Simulation summary

At the PBE level, Nb₄NiB₄ (space group Immm) shows a heat of formation of -0.69 eV per atom.

According to r²SCAN, NaHoTi₂O₆ (space group P2₁/m) has a density ρ of 5.79 g/cc and a formation energy ΔEcp relative to the most competing phases of 27 meV atom⁻¹.

According to r²SCAN, Na₃Co₂O₆ (space group Fdd2) (remark: the magnetic order is undecided) has a maximum local magnetic moment of 0.99 μB, a magnetization of 0.31 T and a magnitude of the spin polarization at the Fermi level of 100 %.

At the PBEsol level, B₃PAsSb (space group Imm2) shows a density ρ of 5.060 g/cc, an average nearest-neighbor distance ⟨dNN⟩ of 2.063 Å, a lattice parameter a of 3.416 Å, a b of 3.420 Å, a lattice constant c of 14.61 Å and an avg. NN distance at the B site (4 neighbors) of 2.101 Å.

At the PBEsol level, AlSb ((110)-plane biaxial strain: -3%) shows a volume of 28.0 A^3/atom. In experiments on unstrained AlSb (F-43m), the volume is 28.86 Å³/atom (diffraction).

At the PBE level, InBP2 (space group R3m) shows a density of states within about 0.2 eV of the Fermi energy of 0.054 states/eV per atom.

According to r²SCAN linear response, SrReO₃ (space group Pnma) has an energy width of the spin-wave dispersion from a linear-response (LR) calculation of 322 meV, a linear-response Curie–Weiss temperature ΘCW of -1041 K, a magnon velocity from linear response of 113.1 km s⁻¹ and a Néel temperature in the mean-field approximation (linear response) of 1394 K.

According to PET-OMAD-S (machine-learned potential), Ti₂TaC₂N (space group P3̄m1) (remark: without LO-TO splitting) has a top zone-centre optical mode of 698 1/cm.

According to r²SCAN, TiFeCoGe (space group F4̄3m) has a volume of 12.2 A^3/atom.

At the PBEsol level, Sr (space group Fm3̄m) shows a bulk modulus of 13 GPa. As measured, it has a bulk modulus of 12 GPa.

According to r²SCAN+U+rVV10, TlFe₂OCl₅ (space group P4/mbm) has a maximum local magnetic moment of 3.54 μB, a magnetization of 0.00 T and an energy advantage of parallel spin alignment over the best alternative arrangement of -312 meV per magnetic atom.

According to LAK, SrGaGeH (space group P3m1) has a reciprocal of the direction-averaged inverse hole effective mass of 0.101 m_e.

At the PBEsol+U+V (U and V by linear response) level, tetragonal spinel MnV₂O₄ (space group I4₁/a) (element: V) shows a fundamental gap from Hubbard-corrected PBEsol (PBEsol+U+V) of 3.70 eV.

At the r²SCAN+rVV10 level, CsMnBr₃ (space group P6₃/mmc) shows a density ρ of 4.50 g/cc, a formation energy ΔEcp relative to the most competing phases of -41 meV atom⁻¹ and a cohesion energy of 3.36 eV per atom. In experiments on it, the density is 4.3 g/cm³ (CsNiCl3 type, 298 K, pycnometry).

According to isotropic Eliashberg theory in PBEsol, Nb₂Be₂Al (space group Fdd2) has an isotropic Eliashberg Tc of 0.6 K.

According to r²SCAN+U, LiMn₂O₂(PO₄) (space group P1̄) (element: Li) has an energy above the convex hull with all lithium removed of 92 meV atom⁻¹.

According to PBEsol, antifluorite Li₂Se (space group Fm3̄m) (under 8 GPa) has a min. optical phonon freq. at Γ (imag. as negative) of 377.1 1/cm, a Tr(κL)/3 at 300 K of 29.52 W m-1 K-1 and a κl,avg (300 K, no isotope scattering) of 37.07 W m-1 K-1.

At the r²SCAN level, AgCu₃O₄ (space group R3̄) shows a magnetic moment per atom of 0.00 Bohr magnetons per atom.

According to r²SCANh, NaLiGeF₆ (space group P312) has a calculated Eg of 8.63 eV.

According to r²SCAN+U, VTcCl₅F (space group P1) has a density ρ of 3.04 g/cc.

According to LDA, an AgTcO₄(001) slab (space group I4₁/a) (5.5 Å thick film) has a surface electron affinity χ of 5.99 eV.

At the PBE+D3(BJ) level, CdHgZn2Te4 (space group I-4) (+1.5% uniaxial strain along [110]) shows a calculated smallest valence-to-conduction band gap at the same k-point of 0.510 eV.

At the r²SCAN level, HfMoCN (space group P3m1) shows a density of states within about 0.4 eV of the Fermi energy of 0.367 states/eV per atom.

At the HSE06 level, Ba₂LuNbO₆ (space group Fm3̄m) shows a volume of 14.7 A^3/atom.

At the r²SCAN, for the best-conducting or the mean polarisation level, AgBrCl (space group P1̄) (wavelength: 633, thickness: 10) shows a lowest plasmon energy for the electric field along the most conductive direction or averaged over directions of 3.30 eV.

According to HSE06, Sm₃CuGeS₇ (space group P6₃) (remark: 4f levels left out) has a calculated minimum direct band gap of 2.89 eV.

At the r²SCANh level, ZnBe₂O₃ (space group Cc) shows a volume of 8.2 A^3/atom.

According to PBE, CsBaBi (space group Pnma) has a volume of 51.7 A^3/atom.

At the PBE level, Ce₃Ga₁₁ (space group Immm) shows a density ρ of 7.00 g/cc, a formation energy ΔEcp relative to the most competing phases of 21 meV atom⁻¹, a cohesion energy of 3.45 eV per atom and a DOS at EF of 1.49 per eV per atom.

At the r²SCAN+rVV10 level, 1T'-TaTe2 (space group C2/m) shows a solar-weighted absorptance of a planar surface of 56 %, a localized surface plasmon resonance quality factor −ε1/ε2 at 633 nm of 0.00, a R(633 nm) of 42 %, a visible light transmittance of a film 10 nm thick of 38 % and a difference in reflectivity between polarization directions at a wavelength of 633 nm of 18 points.

According to r²SCAN, TcAl₂ (space group I4/mmm) has a density ρ of 5.87 g/cc, a formation energy ΔEcp relative to the most competing phases of 68 meV atom⁻¹, a cohesion energy of 4.93 eV per atom and a DOS at EF of 0.66 per eV per atom.

According to r²SCAN+rVV10, K₂FeGaO₄ (space group P1) has a calculated Eg of 2.77 eV.